First-principles data

At the r2SCAN level, SrMg2AlGe (space group I4mm) (on the lattice of SrMg2SnGe) shows a mean nearest-neighbour distance of 2.881 angstrom and a ⟨d⟩ from the Al site to its 5 NNs of 2.855 angstrom.
At the HSE06 + spin-orbit coupling level, n-type carriers in NH$_4$LiPO$_3$F (space group #14) shows a thermoelectric power at 900 K and a carrier density of 1e+18 cm⁻³ of -554 uV/K, a thermoelectric power at 900 K and a carrier density of 1e+19 cm⁻³ of -357 uV/K and a thermoelectric power at 900 K and a carrier density of 1e+20 cm⁻³ of -172 uV/K.
At the r2SCAN+rVV10 level, BiIrBr$_6$ (bismuth iridium bromide) (space group #5) shows a theoretical smallest same-k valence-to-conduction gap with SOC of 1.49 eV.
At the HSE06 level, Ra$_2$Mn$_2$OSe$_2$F$_2$ (space group #139) shows a theoretical E$_g$ of 2.61 eV.
At the PET-OMat-S (machine-learned potential) level, SrAg$_2$AlSe$_4$ (strontium silver aluminum selenide) (space group #23) shows an incompressibility of 43 GPa.
According to r2SCAN, Y2Pt4CuAl3 (space group P-4m2) has a CIELAB lightness of 79, a colour parameter a* of 3, a CIE b* of 10 and a chroma C* of 10.
At the PBEsol level, layered perovskite NaLaTiO$_4$ shows an average volume per atom of 13.2 A^3/atom.
According to r2SCAN, NASICON-type KZr$_2$(AsO$_4$)$_3$ has an As–O nearest-neighbor distance of 1.68 angstrom, a Zr–O nearest-neighbor distance of 2.06 angstrom and a K–O nearest-neighbor distance of 2.82 angstrom.
According to r2SCAN, SrLaPdPt (space group Amm2) has a density of states at the Fermi energy of 0.56 per eV per atom.
Experimentally, Bi2Se3 (Pnma) has a volume of 28.11 Å³/atom (diffraction). At the r2SCAN+rVV10 level, orthorhombic Bi2Se3 (space group Pnma) shows an average volume per atom of 28.4 A^3/atom.
According to r2SCAN+rVV10 with HSE06 band edges, the Fm$\bar{3}$m TiC(100)/P$\bar{6}$2m CaAgP(10$\bar{1}$0) interface (remark: this method failed a lab check: a barrier's change between two metals on one substrate) has a Schottky barrier Φ$_n$ of 0.0937 eV and a Schottky barrier Φ$_p$ of 0.0482 eV.
At the r2SCAN with HSE06 band edges level, N on S's site in FeAsS (space group P21/c) (in the growth that favours it most) (remark: further charges may be stable) shows a defect formation energy with E$_F$ halfway between the VBM and CBM of 2.90 eV.
At the r2SCAN + spin-orbit coupling level, n-type carriers in Mg$_2$Al$_2$Te$_2$S$_3$ (space group #164) shows a peak τ-scaled power factor σS²/τ at 300 K of 13 ×10¹⁰ W/(m K² s), a peak τ-scaled power factor σS²/τ at 600 K of 33 ×10¹⁰ W/(m K² s) and a peak τ-scaled power factor σS²/τ at 900 K of 60 ×10¹⁰ W/(m K² s).
According to r2SCAN, CaP$_2$N$_4$ (space group #9) has a shear modulus G of 71.1 GPa, an E-modulus of 178 GPa, a Poisson's ratio (μ) of 0.25, a D$_{calc}$ of 3.22 g cm⁻³, a bulk modulus of 112 GPa and a universal anisotropy index A^U of 1.4.
According to r2SCAN+rVV10 shifted to the HSE06 gap, C$_{20}$H$_{14}$SSe (space group #2) has a RI (long-wavelength limit) of 1.88, a high-frequency dielectric constant of 3.55, an index of refraction at 589 nm of 1.94, an optical birefringence (λ → ∞) of 0.159, a 589 nm birefringence of 0.169 and an Abbe number of 23.
According to r2SCAN, BaSrCaB2O6 (space group Cm) has a highest Γ-point phonon frequency of the simulation cell of 1252 cm^-1 and an energy of mixing ΔE$_{mix}$ (reference states: Ba$_2$CaB$_2$O$_6$ and Sr$_2$CaB$_2$O$_6$, both in space group C2/m) of 10.11 meV atom⁻¹.